Calculated properties

In the lab, Ti2O3 (corundum, R-3c) shows a band gap of 0.1 eV (earlier experiment).
Task: estimate the G₀W₀@HSE06 result for Ti2O3 (space group C2/c).
Answer: minimum direct quasiparticle gap within a single spin channel (G_0W_0, HSE06 starting point) 1.96 eV, spin splitting of the conduction band edge (HSE06+G0W0) 0.00 eV, QP energy gap Eg from HSE06-based G0W0 1.94 eV and valence band edge spin splitting (HSE06+G0W0) 0.00 eV